Calculated properties

Formula  Space group  System  measured  Method  Remark  Result
LiSrCu2P2  P-3m1  -  -  PBEsol with the coupling to phonons  -  Sommerfeld coefficient 7.05 mJ/(mol K²)
HoAu3  Pm-3m  -  -  GGA-PBE  -  bulk modulus K 102 GPa
2H-Te2W  -  two-dimensional (2D) nanosheet, 4-layer  -  rev-vdW-DF2  -  energy of cleavage 0.35 J/m²
Rb2O6IBr  R3m  -  -  LDA  -  hole effective mass mh* harmonically averaged over directions 1.008 m₀; modulus of rigidity (Hill average) 22.56 GPa; modulus of elasticity (Hill average) 55.70 GPa; C11 68.90 GPa; C12 20.83 GPa; C13 21.59 GPa
CdPb3Zr5  P6_3/mcm, #193  -  -  r²SCAN  -  E_form -0.35 eV per atom
MgPdPt  Cmmm, #65  (311) surface  -  r²SCAN  -  work function Φ 4.57 eV
EuMn2Si2  I4/mmm  -  -  r²SCAN  -  modulus of the electron spin polarization P(EF) 27 %
O3TiZn  R-3c, #167  -  O3TiZn (R-3): band gap = 3.1 eV  PBE0  -  calculated minimum direct band gap 4.809 eV
CuKS  Cmcm, #63  -  -  r²SCAN  -  E_form -0.84 eV per atom
vacancy-ordered double perovskite Cl6Cs2Hf  -  -  optical gap = 5.6 eV (powder, photoluminescence excitation maximum of the intrinsic 375 nm emission), density = 3.9 g/cm³ (single crystal)  r²SCAN0  -  calculated smallest direct band-gap energy Eg,dir 6.68 eV; ρ_calc 3.79 g/cm³; formation energy with respect to competing phases -71 meV/atom
PtBr2  P21/c  -  -  r²SCAN+D4  -  average volume per atom 26.1 A^3/atom
Cl6CsGeSc  F-43m, #216  -  -  r²SCAN+rVV10  -  ρ_calc 2.86 g/cm³; formation energy with respect to competing phases 96 meV/atom; cohesive energy 3.80 eV per atom
SiBPO6  P212121  -  -  r²SCAN  -  E_form -2.62 eV per atom
K2MnSe4Ti  I-4, #82  -  -  r²SCAN  -  E_form -1.28 eV per atom
TiPdGe  F-43m  -  -  optB88-vdW  -  hole effective mass mh* harmonically averaged over directions 0.876 m₀; modulus of rigidity (Hill average) 46.57 GPa; modulus of elasticity (Hill average) 124.9 GPa; C11 167.3 GPa; C12 112.6 GPa
Ir5MoNbPt  Amm2, #38  -  -  LDA  -  average volume per atom 14.3 A^3/atom
S3Sc2  Immm, #71  temperature: 300  -  Boltzmann equation in PET-OMAD (on a structure that the potential relaxed and DFT didn't)  -  direction-averaged lattice thermal conductivity at room temperature from the phonon BTE with a machine-learning interatomic potential 9.30 W m-1 K-1; largest principal value of the lattice thermal conductivity tensor at room temperature (machine learning interatomic potential, phonon BTE) 11.70 W m-1 K-1; lowest principal lattice thermal conductivity (LTC) at room temperature from a phonon BTE calculation with a machine learning potential (MLP) 5.70 W m-1 K-1; ratio of maximum to minimum directional lattice thermal conductivity at room temperature from the Boltzmann transport equation with a machine learning interatomic potential 2.04; isotopically pure mean κL at room temperature (MLIP, BTE) 9.40 W m-1 K-1; average phonon broadening relative to mode frequency at room temperature from the BTE with a machine-learning force field 1.5 %
HfNPPb  R3m, #160  two-dimensional (2D) nanosheet, 1 layer thick  -  PBE+D3(BJ)  -  energy of cleavage 0.70 J/m²
BeCu2F6  Pnma, #62  -  -  PBEsol, of the electrons alone, at long wavelengths  -  refractive index n 1.999; birefringence 0.507
F3OSb  P-1, #2  -  -  HSE06  -  calculated smallest direct band-gap energy Eg,dir 4.42 eV
Co2Mn3O8  R-3m, #166  -  -  r²SCAN  -  magnetic moment 0.23 μB per atom
Na2LiBe2F7  P-421m  -  -  DD-r²SCANH  -  calculated VBM–CBM gap 13.99 eV
Cd2O6SnTi  R3, #146  -  -  LDA  doubtful: it includes the strain energy of another functional's geometry  alloy formation enthalpy from the R-3 parent compounds CdTiO3 and CdSnO3 24.83 meV/atom
MgRhSi  Pnma  -  -  r²SCAN  -  E_form -0.74 eV per atom
Br4Tl2Zn  Fd-3m, #227  -  -  r²SCAN+rVV10  -  bulk modulus K 25 GPa
MgZn3O4  P-43m  -  -  GGA-PBEsol  -  electron effective mass m* 0.21 m₀
InN4Zr3  Pm-3m, #221  -  -  PET-OMAD-S (machine-learned potential)  -  modulus of rigidity (Hill average) 115.5 GPa; modulus of elasticity (Hill average) 295.0 GPa; maximum phonon frequency at Γ (simulation cell) 481.8 1/cm; alloy formation enthalpy from the Fm-3m parent compounds ZrN and InN 123.0 meV/atom; Poisson's ratio (Voigt–Reuss–Hill average) 0.277; longitudinal sound velocity vl (polycrystalline) 6.998 km s⁻¹
Cl3CuMg  R-3c, #167  -  -  the Bethe-Salpeter equation (on r²SCAN's bands)  -  BSE binding energy of the lowest singlet exciton 0.803 eV; splitting between the lowest singlet and the lowest bright exciton 33 meV; total oscillator strength per unit volume of the lowest-energy bright exciton 0.80 per nm³
Pt  Fm-3m  -  volume = 15.09 Å³/atom (diffraction)  r²SCAN  -  average volume per atom 15.3 A^3/atom
PbS  Pnma, #62  -  PbS (rocksalt, Fm-3m): smallest direct gap = 0.41 eV (300 K)  HSE06  -  calculated smallest direct band-gap energy Eg,dir 1.75 eV
N3NbTh  Pnma, #62  -  -  GGA-PBE  -  average volume per atom 13.2 A^3/atom
Ag2KS4V  I-42m, #121  -  -  r²SCAN  -  ρ_calc 3.84 g/cm³; formation energy with respect to competing phases 17 meV/atom; cohesive energy 3.67 eV per atom